Calculated properties

r2SCAN+U predicts that Cs2F6FeRb (Fm-3m, No. 225) has a ρ of 4.40 g/cm³ and a ΔE vs. competing phases of -27 meV per atom. r2SCAN predicts that LuTaN2 (Fm-3m) has a ρ of 14.29 g/cm³, a ΔE vs. competing phases of 1157 meV per atom and a cohesive energy of the solid of 6.03 eV per atom. r2SCAN predicts that BiCoO6Sr2 (P-1, No. 2) has a site magnetic moment (max.) of 0.10 μB, a μ0M of 0.00 T and a ferromagnetic stabilization energy relative to the lowest competing magnetic order of -107 meV per magnetic atom. GW (G0W0 from PBEsol) predicts that wurtzite BeTe has a computed smallest direct gap of 3.780 eV. In experiments on BeTe (F-43m), the smallest direct gap is 4.2 eV. Boltzmann equation in PET-MAD, on a structure that the potential relaxed and DFT didn't gives Rh2S3 (R-3c) (temperature: 300) an average lattice thermal conductivity at room temperature from the Boltzmann transport equation with a machine-learned potential of 22.62 W m⁻¹ K⁻¹, a BTE-calculated κ_latt in the direction of easiest heat flow at room temperature (ML interatomic potential) of 23.18 W m⁻¹ K⁻¹, a LTC in the most thermally resistive direction at room temperature from the phonon Boltzmann equation with MLIP force constants of 21.5 W m⁻¹ K⁻¹, a max-to-min anisotropy ratio of the phonon thermal conductivity at room temperature from BTE calculations with a machine-learned force field of 1.08, a direction-averaged LTC in the isotopically pure limit at room temperature (MLP-based phonon BTE) of 22.75 W m⁻¹ K⁻¹ and a phonon ⟨Γ/ω⟩ at room temperature (MLIP, BTE) of 0.5 %. r2SCAN gives Pa2VS5 (C2/c) an E_f of -1.78 eV per atom. PBEsol predicts that YPd5P (P4/mmm) has a ρ of 9.78 g/cm³ and an electronic DOS g(EF) of 0.31 per eV per atom. r2SCAN gives BBa3O3P (P63/mmc, No. 194) a ρ of 4.65 g/cm³, a ΔE vs. competing phases of -34 meV per atom and a cohesive energy of the solid of 5.53 eV per atom. PET-OMAD-S (machine-learned potential) predicts that WC-type NNb ((11-20) biaxial strain, ε = -1%) has a lowest q = 0 optical phonon frequency ν_opt (minus sign if imaginary) of 511.2 cm^-1. r2SCAN gives IO3 (R-3, No. 148) a ρ of 5.71 g/cm³, a ΔE vs. competing phases of 212 meV per atom and a cohesive energy of the solid of 2.43 eV per atom. HSE06 gives NaI (Fm-3m) a computed energy gap of 4.89 eV. Experimentally, it has a band gap of 5.9 eV (rock salt, mostly low-temperature values). HSE06 gives Mg2Si (Fm-3m, No. 225) a computed smallest direct band-gap energy Eg,dir of 2.54 eV and a ρ of 2.00 g/cm³. Measurements on Mg2Si (Fm-3m) find a smallest direct gap of 2.17 eV (roughly, at 77 K, by reflectivity) and a density of 1.94 g/cm³ (cubic, 298 K).